DFT results

* hexagonal SnNaP (P6_3mc): HSE06+D3 theoretical electronic band gap 1.06 eV; vs expt.: optical gap 0.95 eV (from a Tauc plot for an indirect gap, at an unstated temperature, by diffuse reflectance)
* monoclinic La4SeS3Cl4 (Pm): hybrid DFT (HSE06) electron effective mass m* 0.68 mₑ
* rhombohedral Al3C (R-3m): DFT (r2SCAN) intensity reflection coefficient at 450 nm 59 %, intensity reflection coefficient at 550 nm 61 %, intensity reflection coefficient at 633 nm 60 %, intensity reflection coefficient at 650 nm 60 %
* orthorhombic AlAgO2: hybrid DFT (HSE06) lowest photon energy hν with α ≥ 10 μm⁻¹ 5.005 eV, reflectance R at λ = 589 nm 9.359 %, n at 589 nm 1.881, absorption index k at 589 nm 0.000, n at 193 nm 2.103, absorption index k at 193 nm 0.479
* CaF2-type NiSi2, (001) biaxial strain, ε = +2%: MACE-MPA-0 (machine-learned potential) lowest Γ-point phonon frequency excluding acoustic modes (imaginary reported as negative) 248.2 cm⁻¹
* rhombohedral SnRh4Mg2Y (R-3m): DFT (r2SCAN) electronic DOS at the Fermi energy 0.25 per eV per atom
* Li2GeS3 (Imm2), bands: hse06, direction: fastest, kelvin: 300, field: 100, length: 50, deformation: 0.5: ensemble Monte Carlo (on r2SCAN's valleys corrected by HSE06, with an input set by hand) (remark: with an input chosen by hand, with couplings borrowed from higher states) electron vd (100 kV/cm) 1.24 10⁷ cm/s, electron ⟨E⟩ at 100 kV/cm 0.059 eV, average electron velocity over the first 50 nm at 100 kV/cm 1.18 10⁷ cm/s, μe along the field (Monte Carlo) 190 cm²/Vs
* InGaBi2 (C2/m), +1.6% biaxial strain in the (001) plane: DFT (r2SCAN) density of electronic states g(E) within roughly 0.2 eV on either side of the Fermi level 0.350 states/eV per atom, ΔE vs. the undeformed cell 3.708 meV atom⁻¹, average in-plane stress (σxx + σyy)/2 (tensile > 0) 1.211 GPa
* monoclinic BaTe2F10 (C2/c): r2SCAN+rVV10 Ba 5p orbital occupancy per atom 6.0, barium 5p band centre (filled states only, valence band top at zero) -9.60 eV, Te 5s orbital occupancy per atom 1.6, tellurium 5s band centre (filled states only, valence band top at zero) -7.31 eV, Te 5p orbital occupancy per atom 1.5, tellurium 5p band centre (filled states only, valence band top at zero) -4.53 eV
* SnTa2O6 (C2/c), electrons: HSE06 + spin-orbit coupling Seebeck coefficient at 600 K and a carrier concentration of 1e+18 cm⁻³ -760 μV K⁻¹, Seebeck coefficient at 600 K and a carrier concentration of 1e+19 cm⁻³ -561 μV K⁻¹, Seebeck coefficient at 600 K and a carrier concentration of 1e+20 cm⁻³ -362 μV K⁻¹, Seebeck coefficient at 600 K and a carrier concentration of 1e+21 cm⁻³ -160 μV K⁻¹
* monoclinic Ga4Al2SeS5 (Cm): PET-MAD-S 1.6+D3(BJ) (machine-learned potential) ΔEf -0.88 eV per atom
* orthorhombic FeMg14CuO16 (Pmmm): r2SCAN+U mean atomic volume 9.4 Å^3/atom
* tetragonal BiNi2La5 (I4/mcm): DFT (r2SCAN) net spin moment μS from a spin-orbit calculation 0.67 μB per formula unit
* rhombohedral YTlS2 (R-3m), hydrogen at an interstitial site (H_i): the study of a defect (r2SCAN+rVV10, against HSE06's band edges) ΔEf of the defect at midgap under optimal growth conditions for its formation 1.80 eV, formation energy of H_i⁺ at the VBM 1.13 eV
* monoclinic FeBi2Te5 (Pm): r2SCAN+rVV10 mean atomic volume 35.0 Å^3/atom
* Sr2Au4Zn5 (Fmmm): DFT (r2SCAN) imaginary part of the interband dielectric function at 0.5 eV 72, imaginary part of the interband dielectric function at 0.75 eV 66, imaginary part of the interband dielectric function at 1 eV 37, imaginary part of the interband dielectric function at 1.25 eV 24, imaginary part of the interband dielectric function at 1.5 eV 19, imaginary part of the interband dielectric function at 2 eV 12
* orthorhombic AgHfB (Cmcm): DFT (r2SCAN) Drude plasma frequency 4.22 eV, rms electron group velocity at EF 6.10 ×10⁵ m/s, product of electrical resistivity ρ and carrier mean free path λ 17.6 ×10⁻¹⁶ Ω m², minimum unscreened plasma frequency 2.19 eV, max. plasma freq. 5.27 eV, resistivity–mean free path product along the best axis 10.9 ×10⁻¹⁶ Ω m²
* hexagonal Nb3TiO6 (P6_322): hybrid DFT (HSE06) theoretical minimum direct energy gap 1.40 eV
* orthorhombic Al4ScLa (Pmma), superlattice with a 2 + 2 repeat: DFT (PBEsol) mean atomic volume 19.8 Å^3/atom
* orthorhombic W2C, compare: mixture: DFT (PBEsol) V0 (PBEsol) 12.30 Å^3/atom, E_f (PBEsol) -0.091 eV per atom; vs expt.: W2C (hexagonal): formation enthalpy -26.4 kJ/mol, or -0.0912 eV/atom (298 K)
* monoclinic CrI2·2H2O (C2/m): r2SCAN+U+rVV10 shifted to the HSE06 gap theoretical absorption edge offset above Eg 0.23 eV, absorption threshold for vertical transitions at α = 10 μm⁻¹ 4.10 eV, direct absorption coefficient at 589 nm 0.00 per μm, ideal PCE at 0.5 μm absorber thickness (direct transitions only) 7.8 %
* V5AlC2 (Immm), (010) surface: DFT (r2SCAN) WF 3.64 eV
* hexagonal Pd3Co (P6_3/mmc): DFT (PBEsol) polycrystalline shear wave velocity 2.211 km s⁻¹, elastic-constant Debye temperature TD 309.9 K
* tetragonal Pt4TiCa2Ge3 (P-4m2): DFT (r2SCAN) N(EF) with SOC 0.53 per eV per atom
* chalcopyrite GaAgTe2: an optimally tuned hybrid with spin-orbit coupling theoretical electronic band gap 1.15 eV; vs expt.: band gap 1.32 eV (chalcopyrite, 300 K)
* BaPdIO6 (C2): r2SCAN shifted to the HSE06 gap static refractive index n(0) 2.05, optical permittivity ε_opt 4.20, n at 589 nm 2.19, Δn(λ → ∞) 0.240, birefringence value (Δn) at λ = 589 nm 0.384, absorption threshold for vertical transitions at α = 1 μm⁻¹ 2.46 eV
* orthorhombic Ga2Zn2Hf (Cmcm): DFT (r2SCAN) ρ × λ (worst axis) 31.5 ×10⁻¹⁶ Ω m²
* Cu2CdSnSeS3 (I-42m), chemically disordered alloy: hybrid DFT (HSE06) bandgap calculated with spin–orbit coupling (SOC) 0.95 eV, theoretical bowing parameter b of the energy gap 0.02 eV
* fcc Co(111) on a trigonal La2O3(0001) substrate: r2SCAN+rVV10 (remark: this method failed a lab check: work of separation) work per unit area to separate the interface into two free surfaces 1.34 J m⁻²
* orthorhombic In2PbS4 (Pnma): AMSET without the carriers' screening of phonons (r2SCAN's bands fitted to HSE06's, with spin-orbit coupling) electron mobility at 900 K (AMSET) 2 cm²/Vs, maximum n-type power factor at 900 K (AMSET) 4.0 μW/(cm K²), S (AMSET, ne = 10¹⁹ cm⁻³, T = 900 K) -479 μV K⁻¹, maximum n-type thermoelectric figure of merit at 900 K for an assumed κL 0.30, AMSET-calculated n-type mobility at 900 K along the axis with the second-highest mobility 2 cm²/Vs, polar optical phonon scattering rate of electrons in the pure crystal at 900 K 564.2 per ps
* BaMgSbF7 (P21/c): DFT (r2SCAN) ΔEf -3.37 eV per atom
* trigonal Cs3KTe2O6 (P-3m1): r2SCAN+rVV10 principal EFG component Vzz at the O site 10.7 ×10²¹ V/m², asymmetry parameter η of the O EFG tensor 0.16, absolute value of eQV_zz/h at the oxygen nucleus 6.61 MHz, highest zero-field quadrupole resonance frequency of the O nuclei 1.97 MHz